First-principles data

## hexagonal close-packed Rb
PBEsol+D3(BJ) results
density of states within about 0.2 eV of the Fermi energy: 0.874 states/eV per atom
structural energy difference ΔE relative to the bcc phase: 4.58 meV atom⁻¹

## In2GaN3 [P-3m1], lattice fixed to that of Sc2GaN3
DFT-LDA results
me*: 0.24 m0

## BaRu2Ge2 [I4/mmm], without spin polarization
r²SCAN results
volume per atom: 21.3 Å³/atom

## Rb2Sn(BO3)2 [R-3m]
r²SCAN results
E_f: -2.27 eV atom⁻¹

## RbDyO2 [R-3m], N on O's site
the study of a defect (r2SCAN, against HSE06's band edges) results
classical capture barrier height in the configuration coordinate diagram: 0.80 eV
emission peak energy: 1.72 eV
energy of formation of the defect with the Fermi energy at the gap centre, in the growth limit that favours it: 2.22 eV

## ThCu2P2 [P-3m1], temperature: 300
r²SCAN results
τ_4ph⁻¹/τ_tot⁻¹ for heat-carrying modes (r2SCAN-BTE, T = 300 K): 34 %
Λ50 at 300 K (phonon BTE, r2SCAN): 43.7 nm

## Cs3Co2(ClO4)Cl6 [Cmm2]
r2SCAN+U+rVV10 results
largest local moment: 2.66 Bohr magnetons
magnetic polarization J: 0.00 T
E(lowest non-FM order) − E(FM): -5.6 meV per magnetic atom

## CoCrO(PO4) [C2/c]
r2SCAN+U results
crystallographic density Dx: 4.26 g/cc

## ZrPtGe [F-43m], -2% axial strain in the [110] direction
GGA-PBEsol results
lowest ω_opt(Γ) (< 0 if imaginary): 175.9 cm^-1

## zinc blende ZnSe [F-43m], under biaxial strain of -1% in the (001) plane
GGA-PBE results
energy difference ΔE with respect to the unstrained lattice: 1.222 meV atom⁻¹
mean in-plane stress (negative in compression): -0.751 GPa

## Cs2AgBiCl6 double perovskite [Fm-3m], at 2 GPa
GGA-PBEsol results
lowest ω_opt(Γ) (< 0 if imaginary): -27.84 cm^-1

## Li3Sb [Fm-3m], applied [001]–[110] shear of +3.6%
GGA-PBEsol results
remark: doubtful: differences from other cells or methods may come from unequal k-meshes, smearings or other settings
me*: 0.36 m0

## K2NaAlP2 [Ibam]
r2SCAN+rVV10 results
crystallographic density Dx: 2.13 g/cc
ΔE vs. competing phases: -66 meV atom⁻¹
cohesion energy: 3.01 eV atom⁻¹
measured: K2NaAlP2 (phase not stated): density 2.1 g/cm³ (orthorhombic, X-ray density)

## Hf3Ir [I-42m]
GGA-PBEsol results
magnetic moment: 0.00 μB per atom

## fluorite-type PtAl2 [Fm-3m], at 4.5 GPa
AM05 results
density of states within about 0.2 eV of the Fermi energy: 0.383 states/eV per atom
mean magnitude of the group velocity on the Fermi surface: 10.08 10⁵ m/s

## SrZn2As2 [P-3m1]
PET-OMat-S (machine-learned potential) results
average lattice thermal conductivity at 300 K: 3.641 W m-1 K-1
lattice thermal conductivity perpendicular to the c axis at 300 K: 4.030 W m-1 K-1
lattice thermal conductivity κL along c at 300 K: 2.861 W m-1 K-1
average lattice thermal conductivity of the isotopically pure crystal at 300 K: 3.666 W m-1 K-1

## TiNbSi4 [F222]
PW91 results
density of states within about 0.2 eV of the Fermi energy: 0.257 states/eV per atom

## SrLaFe2N3 [C2]
r²SCAN results
electron density-of-states effective mass: 7.29 m0
electron effective mass in the lightest direction: 3.99 m0
largest principal value of the conduction-band effective mass tensor: 6.34 m0
vertical energy gap from the conduction band edge to the next band up: 0.34 eV
hole DOS mass: 3.52 m0
minimum eigenvalue of the hole effective-mass tensor: 0.68 m0

## CuSe [F-43m]
PBEsol with the coupling to phonons results
Sommerfeld constant γ: 5.96 mJ/(mol K²)

## Au [Fm-3m], under biaxial strain of -2% in the (001) plane
r²SCAN results
volume per atom: 17.4 Å³/atom
measured: unstrained Au (Fm-3m): volume 16.96 Å³/atom (diffraction)

## Ba2AgReO6 [R-3]
DD-r2SCANH with spin-orbit coupling results
calculated energy band gap: 2.90 eV

## Dy2Pd4PbBi [P4/mmm]
r²SCAN results
remark: 4f levels left out
calculated energy band gap: 0.00 eV

## La2CBr [P-3m1]
r²SCAN results
magnetic moment: 0.16 μB per atom

## Pu3Ru2Pb [P4/mmm]
GGA-PBE results
calculated energy band gap: 0.00 eV

## Na2HgO2 [I4/mmm]
PBE+D3(BJ) results
volume per atom: 15.4 Å³/atom
measured: volume 15.49 Å³/atom (diffraction)

## orthorhombic WP2(010) surface, 22.4 Å thick film
rev-vdW-DF2 results
density of states within about 0.2 eV of the Fermi energy: 0.294 states/eV per atom

## Bi2O2ICl [P4mm]
r2SCAN+rVV10 results
volume per atom: 21.6 Å³/atom

## Cs3Fe4S6 [P-1]
r²SCAN results
largest local moment: 3.22 Bohr magnetons
magnetic polarization J: 0.00 T
E(lowest non-FM order) − E(FM): -198 meV per magnetic atom

## NaCl-type AgI
GFN1-xTB (tight binding) results
calculated Eg^dir: 3.276 eV
measured: AgI (wurtzite, P63mc): band gap 2.8 eV (300 K)

## ordered Hg0.5Zn0.5S [P2], -1.2% axial strain in the [001] direction
GGA-PBEsol results
hole effective mass (harmonic mean over directions): 0.813 m0
energy difference ΔE with respect to the unstrained lattice: 0.649 meV atom⁻¹
uniaxial stress (+ tensile, − compressive): -0.824 GPa

## SrAlGeH [P3m1], +2% biaxial strain in the (0001) plane, other dimensions held
GGA-PBE results
energy difference ΔE with respect to the unstrained lattice: 7.304 meV atom⁻¹
mean in-plane stress (negative in compression): 2.971 GPa

## Ca3NSb [Pm-3m]
GGA-PBEsol results
Voigt–Reuss–Hill shear modulus: 53.50 GPa
Hill Young's modulus EH: 125.0 GPa
second-order elastic constant C11: 135.6 GPa
second-order elastic constant C12: 26.40 GPa
second-order elastic constant C44: 52.79 GPa